Ir$_5$PtV$_2$ in #38 by r²SCAN => density of states at the Fermi energy including spin-orbit interaction 0.51 per eV per atom, cohesive energy including spin-orbit coupling 6.31 eV atom⁻¹
C in Fd-3m, N on C's site next to Si on C's site by HSE06 (remark: shallow levels aren't counted) => maximum stable defect charge q 1 e, lower limit of the stable charge-state range -1 e
Bi$_2$GePd$_8$ in #12 by r²SCAN => Bi quadrupolar coupling constant C$_Q$ (absolute value) 95.4 MHz, highest Bi NQR frequency 14.7 MHz
CuLa$_4$O$_{10}$PtRa$_2$ in #65 by r²SCAN => E_above_hull 0.0 meV per atom, cohesive energy per atom 6.01 eV atom⁻¹, density 8.33 g/cc, formation energy per atom including spin-orbit coupling -2.860 eV atom⁻¹
iridium tetrafluoride (IrF$_4$) in #43, at a temperature of 600 K by r²SCAN => phonon frequency at 50% of cumulative κ$_{lat}$ (grain size 100 nm) 43 cm⁻¹, phonon frequency at 90% of cumulative κ$_{lat}$ (grain size 100 nm) 112 cm⁻¹
MoPt$_2$ in #63 by r²SCAN => Mo 4d PDOS at E$_F$ (states/eV/Mo atom) 0.61, Pt 5d PDOS at E$_F$ (states/eV/Pt atom) 0.30
AuSe$_2$Y in #12 by PBEsol => bulk elastic modulus 50 GPa
Ca$_2$Ga$_2$GeO$_7$ in #4 by r²SCAN => computed smallest valence-to-conduction band separation at the same k-point 4.01 eV
MnPdTe in F-43m by r²SCAN => mean Bader atomic volume of manganese 13.9 Å³, mean Bader atomic volume of palladium 20.0 Å³, mean Bader atomic volume of tellurium 29.1 Å³
FeO$_{12}$Ti$_4$Zn$_3$ in #146 by r2SCAN, an upper bound => potential well depth ΔE of the polar state 59.8 meV per atom, energy barrier for polarization reversal 360.0 meV per atom
H$_5$Rb$_3$Zn in #140, conduction electrons by HSE06 + spin-orbit coupling => thermoelectric power (TEP) at 300 K with doping of 1e+18 per cubic centimetre -554 μV K⁻¹, thermoelectric power (TEP) at 300 K with doping of 1e+19 per cubic centimetre -357 μV K⁻¹, thermoelectric power (TEP) at 300 K with doping of 1e+20 per cubic centimetre -172 μV K⁻¹, thermoelectric power (TEP) at 300 K with doping of 1e+21 per cubic centimetre -53 μV K⁻¹
coesite (silica), -2.4% strain along [001], no Poisson relaxation by HSE06 (remark: doubtful: a label or description may not fit the structure that was computed) => computed direct gap E$_g$,dir 8.021 eV [experiment: unstrained SiO2 (P42/mnm): optical gap 8.75 eV (single crystal, 290 K, optical absorption threshold)]
D022 zirconium trialuminide by PBEsol => second-order elastic constant C$_{13}$ 48.16 GPa, second-order elastic constant C$_{33}$ 210.2 GPa, second-order elastic constant C$_{44}$ 93.63 GPa, ν (Hill average) 0.182, polycrystalline P-wave velocity 7.368 km s⁻¹, isotropic aggregate V$_S$ 4.592 km s⁻¹
In$_2$O$_3$(100) [Ia$\bar{3}$]/CsCuO(100) [Cmcm] interface by r2SCAN+rVV10 with HSE06 band edges => E$_v$(film) - E$_v$(substrate) -2.91 eV, E$_c$(film) - E$_c$(substrate) -2.50 eV
LiNa$_2$Sc$_3$Se$_6$ in #12 by r²SCAN => mean Bader atomic volume of sodium 9.1 Å³, mean Bader atomic volume of lithium 4.3 Å³, mean Bader atomic volume of scandium 10.8 Å³, mean Bader atomic volume of selenium 35.4 Å³
Ag$_2$GaInTe$_4$ in #121, conduction electrons by HSE06 + spin-orbit coupling => maximum power factor divided by relaxation time at 300 K 3.6 ×10¹⁰ W/(m K² s), maximum power factor divided by relaxation time at 600 K 13 ×10¹⁰ W/(m K² s), maximum power factor divided by relaxation time at 900 K 25 ×10¹⁰ W/(m K² s)
Pt(110) [Fm$\bar{3}$m] deposited on YCuS$_2$(001) [Pnma], fit 2 by r2SCAN+rVV10 => shortest distance across the interface 2.30 Å, interface dipole barrier 0.407 eV
Al$_4$As$_3$N in #38, (001) biaxial strain, ε = +1% by PBEsol (remark: doubtful: the average over energy may be far from the value at the Fermi level itself, and can even change the other way) => density of states within about 0.2 eV of the Fermi energy 0.134 states/eV per atom
Cl$_6$HfSn in #163 by r2SCAN+rVV10 => E_above_hull 7 meV per atom, cohesive energy per atom 4.06 eV atom⁻¹, density 3.63 g/cc, formation energy per atom including spin-orbit coupling -1.800 eV atom⁻¹
LiCl in P63mc by r2SCAN+rVV10 => E$_f$ -2.1 eV atom⁻¹ [experiment: LiCl (Fm-3m): formation enthalpy -98.7 kcal/mol, or -2.14 eV/atom (298 K)]
As$_2$O$_6$Yb in #162 by r²SCAN => magnitude of m$_s$(Yb) with SOC 0.08 Bohr magnetons
AlAu$_6$Ge$_2$ in #12 by r²SCAN => Au 5d PDOS at E$_F$ (states/eV/Au atom) 0.097, Al 3p PDOS at E$_F$ (states/eV/Al atom) 0.35, Ge 4s PDOS at E$_F$ (states/eV/Ge atom) 0.070, Ge 4p PDOS at E$_F$ (states/eV/Ge atom) 0.46
La2Pt3Si in Pmm2 by PBEsol => density of states within about 0.2 eV of the Fermi energy 0.559 states/eV per atom, Voigt–Reuss–Hill shear modulus 26.40 GPa, VRH Young's modulus 73.50 GPa, orientationally averaged unscreened plasma frequency 3.535 eV, orientationally averaged ρλ figure of merit 18.11 10⁻¹⁶ Ω m², ν (Hill average) 0.392
B$_6$Cr$_3$Ni in #38 by r²SCAN => worst-axis resistivity scaling figure of merit ρ$_0$ × λ 38.3 ×10⁻¹⁶ Ω m²